In the laboratory, Li4BH10N3 (I213, 144 atoms per cell, 293 K, diffraction) shows a unit cell volume of 1218 Å³. According to lab measurements, AsSeI (P21/c, 12 atoms per cell, diffraction) has a unit cell volume of 361.1 Å³. In the laboratory, HfNiGe (Pnma, Z = 4, quoted from experiment) shows a unit cell volume of 180.5 Å³. In the laboratory, TaN (ε, hexagonal, P-62m, Z = 3, powder, Debye-Scherrer X-ray diffraction) shows a unit cell volume of 67.71 Å³. According to lab measurements, Li (bcc, Im-3m, 2 atoms per cell, 293 K, 99.92% Li, X-ray diffraction) has a unit cell volume of 43.23 Å³. According to lab measurements, CaMg3C4O12 (R32, hexagonal axes, 60 atoms per cell, diffraction) has a unit cell volume of 611.6 Å³. In the laboratory, Ba2NiWO6 (Fm-3m, Z = 4, experimental value quoted from Iwakura et al.) shows a unit cell volume of 524.8 Å³. According to lab measurements, HfSe2 (P-3m1, 3 atoms per cell, X-ray diffraction) has a unit cell volume of 75.02 Å³. According to lab measurements, Cu2H2C2N3Cl2 (Pnna, 44 atoms per cell, 90 K, diffraction) has a unit cell volume of 576.6 Å³. In the laboratory, Ga6Gd (Ga6Pu type, P4/nbm, 14 atoms per cell) shows a unit cell volume of 268.7 Å³. According to lab measurements, NaC3O5N2H7 (P212121, Z = 4, 100 K, diffraction) has a unit cell volume of 663.5 Å³. In the laboratory, Tb6Mn23 (Th6Mn23 type, Fm-3m, 116 atoms per cell) shows a unit cell volume of 1946 Å³. According to lab measurements, Ba(GdTe2)2 (Pnma, Z = 4, single crystal, 153 K, single-crystal X-ray diffraction) has a unit cell volume of 997.9 Å³. According to lab measurements, La2NiO4 (I4/mmm, 14 atoms per cell, diffraction) has a unit cell volume of 190.5 Å³. According to lab measurements, CeNi5 (CaCu5 type, P6/mmm, Z = 1) has a unit cell volume of 82.65 Å³. According to lab measurements, C10H9BrClNO2 (P21, Z = 2, 110 K, diffraction) has a unit cell volume of 513.3 Å³. According to lab measurements, K5NbC8N8 (I-4, 44 atoms per cell, diffraction) has a unit cell volume of 777.3 Å³. In the laboratory, Tm5Mg24 (I-43m, Z = 2, diffraction) shows a unit cell volume of 1408 Å³. According to lab measurements, FeNi2S4 (Fd-3m, Z = 8, powder, X-ray diffractometer) has a unit cell volume of 847.9 Å³. In the laboratory, BaU2S5 (P21/c, 32 atoms per cell, 100 K, diffraction) shows a unit cell volume of 744.8 Å³. In the laboratory, LiMn2O4 (cubic spinel, Fd-3m, 56 atoms per cell) shows a unit cell volume of 559.3 Å³. According to lab measurements, BH2O2 (P21/c, Z = 8, 273 K, diffraction) has a unit cell volume of 359.4 Å³. According to lab measurements, CaSn (base-centered orthorhombic Cmcm, Cmcm, Z = 4, single crystal, single-crystal X-ray diffraction) has a unit cell volume of 241.5 Å³. In the laboratory, MgAg (B2, Pm-3m, 2 atoms per cell) shows a unit cell volume of 36.31 Å³.